Simulation summary

* potassium tantalum oxide (KTaO3) [R-3, no. 148]: r2SCAN meta-GGA volume 15 Å³/atom; vs experimental value: KTaO3 (Pm-3m): volume = 12.69 Å³/atom (298 K, diffraction)
* Cu2SnO4 [I41/amd]: r²SCAN+U volume 12 Å³/atom
* Ca2MnTeO6 [Fm-3m, no. 225]: GGA-PBEsol (remark: not the ground state) volume 12 Å³/atom
* GeV3O9 [P42_12, no. 90]: r²SCAN+U volume 13 Å³/atom